Simulation summary

Crystal, Symmetry, System, Method, Result, experiment
Ta2ReTc, No. 225, -, "r2SCAN, harmonic", r2SCAN ratio of the top to the bottom of the first phonon gap (1 if gapless) 1; ZPVE (r²SCAN) 32.1 meV per atom; vibrational entropy S_vib at 298 K (r2SCAN) 125.2 J/(mol K), -
K2Ni3Te4, No. 69, -, "a learned potential, harmonic, at constant volume, on a structure that the potential relaxed and DFT didn't", "lattice specific heat Cv at 298 K (harmonic phonons, ML potential) 215.1 J/(mol K)", -
CaPt3As, No. 129, element: Pt, "a learned potential, harmonic, at constant volume, on a structure that the potential relaxed and DFT didn't", "lattice specific heat Cv at 298 K (harmonic phonons, ML potential) 119.0 J/(mol K)", -
Cs2KBi, No. 216, element: K, "PBEsol, harmonic", "top-to-bottom frequency ratio of the lowest-lying gap in the PBEsol phonon spectrum (1 when there is no gap) 1.24; harmonic ZPVE at the GGA-PBEsol level 10.3 meV per atom; harmonic lattice entropy at 298 K from PBEsol phonons 246.8 J/(mol K); constant-volume heat capacity at 298 K (PBEsol, harmonic approximation) 99.2 J/(mol K); K-projected mean phonon frequency from PBEsol 85 cm-1", -
HfW3N, No. 129, -, "PBEsol, quasi-harmonic to first order, at constant pressure, with the electrons' part, if any", isobaric heat capacity Cp at 300 K (PBEsol) 112.5 J/(mol K), -
B2 NiGa, Pm-3m, -, "PBEsol, harmonic, at constant volume", "constant-volume heat capacity at 298 K (PBEsol, harmonic approximation) 47.4 J/(mol K)", -
RuAl, No. 194, -, PET-OMAD-S (machine-learned potential), lowest zone-center optical phonon frequency (negative if imaginary) 89.10 cm-1; orientation-averaged linear thermal expansion coefficient αL(300 K) 8.549 ×10⁻⁶ K⁻¹; linear thermal expansivity normal to the c-axis at 300 K 7.253 ×10⁻⁶ K⁻¹; linear thermal expansion coefficient parallel to the c axis at 300 K 11.14 ×10⁻⁶ K⁻¹; average Grüneisen parameter at 300 K 1.653; molar heat capacity at constant pressure and 300 K 45.80 J/(mol K), -
LiLaSb, No. 216, -, "r2SCAN, harmonic, at constant volume", lattice specific heat at 298 K in the harmonic approximation (r2SCAN) 69.0 J/(mol K), -
half-Heusler LiZnP, -, under 6 GPa, PET-OMAD-S (machine-learned potential), lowest zone-center optical phonon frequency (negative if imaginary) 268.4 cm-1; orientation-averaged linear thermal expansion coefficient αL(300 K) 12.80 ×10⁻⁶ K⁻¹; average Grüneisen parameter at 300 K 1.434; molar heat capacity at constant pressure and 300 K 64.08 J/(mol K); absolute entropy at 298.15 K 67.50 J/(mol K), -
rock-salt LaP, Fm-3m, -, PBEsol, orientation-averaged linear thermal expansion coefficient αL(300 K) 9.126 ×10⁻⁶ K⁻¹; average Grüneisen parameter at 300 K 1.456; molar heat capacity at constant pressure and 300 K 47.80 J/(mol K); absolute entropy at 298.15 K 66.50 J/(mol K), "heat capacity = 44.36 J/(mol K) (single crystal, 300 K, relaxation calorimetry)"
YRu2B2, Fddd, -, "PBEsol, quasi-harmonic to first order, at constant pressure, with the electrons' part, if any", isobaric heat capacity Cp at 300 K (PBEsol) 102.0 J/(mol K), -
PrCoO3, No. 167, -, "PBEsol, quasi-harmonic to first order, at constant pressure, with the electrons' part, if any", isobaric heat capacity Cp at 300 K (PBEsol) 104.5 J/(mol K), -